Calculated properties

PET-MAD-S 1.6 (machine-learned potential) run on In3AlGa2P3Sb3 (P31m) finished: average volume per atom = 27.3 Å^3/atom
r²SCAN run on LaBi2O4F (P4/mmm) finished: average volume per atom = 16.6 Å^3/atom
GGA-PBEsol run on ZnAu2GeS2Se2 (C2) finished: average volume per atom = 22.6 Å^3/atom
MACE-MPA-0 (machine-learned potential) run on SrGeN2O8 (C2/m) finished: average volume per atom = 11.7 Å^3/atom
r²SCAN run on Pd5Sn7 (C2) finished: average volume per atom = 21.4 Å^3/atom
GGA-PBEsol run on BaNi2Ga (P63/mmc) finished: average volume per atom = 20.2 Å^3/atom
HISS run on rutile tungsten(IV) oxide finished: average volume per atom = 10.8 Å^3/atom [experiment: WO2 (P21/c): volume 11.09 Å³/atom (diffraction)]
r2SCAN+U run on TlU2O6 (Imma) finished: average volume per atom = 19.7 Å^3/atom